Calculated properties

According to DFT (r2SCAN), monoclinic LiScZrO4 [#13] has a formation energy of -3.44 eV/atom.

According to DFT-PBEsol, antifluorite Li2Te has a volume of 22.3 Å³/atom. Experimentally, Li2Te (Fm-3m) has a volume of 22.93 Å³/atom (diffraction).

At the hybrid DFT (HSE06) level, cubic Rb3AgO [#221] shows a volume of 35.6 Å³/atom.

According to DFT (r2SCAN), monoclinic Cu2SiTe3 [#5] has a density of 5.73 g/cm³ and a cohesive energy of 3.31 eV/atom. Measurements on Cu2SiTe3 (phase not stated) find a density of 5.69 g/cm³ (X-ray density from lattice parameters).

According to DFT-PBEsol, rhombohedral CaCN2 [#166] (+1.5% biaxial (0001) strain at constant perpendicular cell length) has a lowest optical phonon at the zone centre (negative if imaginary) of 235.7 cm⁻¹.

At the DFT (r2SCAN) level, orthorhombic GdIr4Be [#65] shows a density of 16.56 g/cm³, an energy above competing phases of 41 meV/atom, a cohesive energy of 6.62 eV/atom and a states at Fermi level of 0.61 per eV per atom.

According to DFT-PBEsol, O3-NaScO2 [#166] (under biaxial strain of -1% in the (0001) plane) has a hole mass (harmonic mean over directions) of 0.970 m_e, an energy relative to the unstrained cell of 2.606 meV/atom and a mean in-plane stress, positive in tension of -3.406 GPa.

According to DFT-PBEsol, rhombohedral AgTaO3 [#167] (-0.75% [0001] uniaxial strain) has a hole mass (harmonic mean over directions) of 1.768 m_e, an energy relative to the unstrained cell of 0.360 meV/atom and a uniaxial stress, positive in tension of -1.176 GPa.

At the r2SCAN+U level, tetragonal MgWTcO6 [#113] shows a formation energy of -2.29 eV/atom.

At the DFT-PBEsol level, trigonal MgGeN2 [#156] (remark: doubtful: the gap is so narrow that the bands may be inverted) shows a hole mass (harmonic mean over directions) of 0.344 m_e.

At the DFT (LDA) level, hexagonal BaSn5 [#191] shows a volume of 30.2 Å³/atom.

At the r2SCAN+U level, CsCo2FeO6 [I-42d] shows a density of 3.26 g/cm³ and an energy above competing phases of 167 meV/atom.

At the DFT-PBE level, cubic Tb3InN [#221] shows a formation energy of -0.98 eV/atom.

According to PET-OMat-S (machine-learned potential), Ti2HfCN2 [I4/mmm] (remark: without LO-TO splitting) has a highest zone-center phonon frequency of 633 cm-1.

According to PBEsol, quasi-harmonic to first order, Li6AuZn [Fm-3m] has a mean linear thermal expansion at 300 K by PBEsol of 38.3 10⁻⁶/K, a mean Grüneisen parameter at 300 K by PBEsol of 1.37 and a thermal pressure coefficient at 300 K by PBEsol of 3.20 MPa/K.

According to DFT (r2SCAN), trigonal ScTiVMoC4 [#156] has a density of 5.81 g/cm³, a cohesive energy of 6.75 eV/atom and a states at Fermi level of 0.38 per eV per atom.

According to DFT-PBEsol, Nb2CSn [P63/mmc] (on the lattice of Nb2CAs) has a mean distance to the nearest neighbour of 2.303 Å and a mean distance from the Sn site to its 6 nearest neighbours of 2.732 Å.

At the DFT (r2SCAN) level, orthorhombic Re2NiOs [#63] shows a density of 19.24 g/cm³, a cohesive energy of 7.05 eV/atom and a states at Fermi level of 0.53 per eV per atom.

According to DFT-PBE, cubic ordered SrSe0.75S0.25 [#221] has a mean electron effective mass of 0.36 m_e.

According to r2SCAN+rVV10, monoclinic VTcI6 [#11] has a calculated band gap of 0.73 eV.

At the DFT (r2SCAN) level, Ag3AsBr6 [R-3] shows a density of 5.35 g/cm³, an energy above competing phases of 38 meV/atom and a cohesive energy of 2.38 eV/atom.

According to DFT (LDA), rock salt SrSe has a formation energy of -2.13 eV/atom. Measurements on it find a formation enthalpy of -385.8 kJ/mol (298 K).

At the SevenNet-0 (machine-learned potential) level, tetragonal Mg3SSe2 [#119] shows a lowest optical phonon at the zone centre (negative if imaginary) of 72.94 cm⁻¹.

According to DFT-PBEsol, orthorhombic ordered Hf0.5Ti0.5B2 [#47] has a density of 8.192 g/cm³, a mean distance to the nearest neighbour of 1.977 Å, a mean distance from Ti to its 12 nearest neighbours of 2.424 Å and a mean distance from Hf to its 12 nearest neighbours of 2.449 Å.

According to r2SCAN+rVV10, GeAs2Te4 [R-3m] has an energy above competing phases of 27 meV/atom.

At the DFT-PBE level, hexagonal Ta3W2Al3 [#193] shows a net magnetic moment of 0.00 μB/atom.

At the HSE06+D3 level, Pb2GaO3Cl [R32] shows a formation energy of -1.24 eV/atom.

According to r2SCAN+D4, trigonal La2PtGeI2 [#156] (temperature: 300) has a lattice thermal conductivity in r2SCAN with dispersion forces at 300 K in the best direction of 3.4 W/(m K), a lattice thermal conductivity in its worst direction at 300 K by the Boltzmann equation in r2SCAN of 0.42 W/(m K), a ratio of the lattice thermal conductivity in r2SCAN with dispersion forces at 300 K in the best direction to that in the worst of 8.1, a mean lattice thermal conductivity with one isotope of each element at 300 K by the Boltzmann equation in r2SCAN of 2.42 W/(m K), a mean width of the phonons, as a share of their frequency, in r2SCAN with dispersion forces at 300 K of 1.7 % and a share of the lattice thermal conductivity that is tunnelling between modes at 300 K by the Boltzmann equation in r2SCAN of 2 %.

According to vdW-DF-cx, tetragonal ordered Ta0.5Nb0.5N [#123] (constrained to the TaNbC2 lattice) has a calculated band gap of 0.00 eV.

At the DFT (r2SCAN) level, monoclinic Li5AsO5 [#12] shows a hole mass in the heaviest direction of 12.27 mₑ, a holes' distance to the next band at their edge of 0.04 eV, an electrons' least distance to the next band, among the states near their edge of 2.25 eV, a holes' least distance to the next band, among the states near their edge of 0.00 eV, a distance from the electrons' edge to the other spin's of 0.00 eV and a distance from the holes' edge to the other spin's of 0.00 eV.

According to DFT-PBEsol, a 2H-SiC drift region with a thickness of 20 µm and a doping level of 3 × 10¹⁵ cm⁻³ has an energy above the binaries of 0.6 meV per atom.

According to DFT-PBE, hexagonal K2NaBi [#194] has a volume of 40.8 Å³/atom.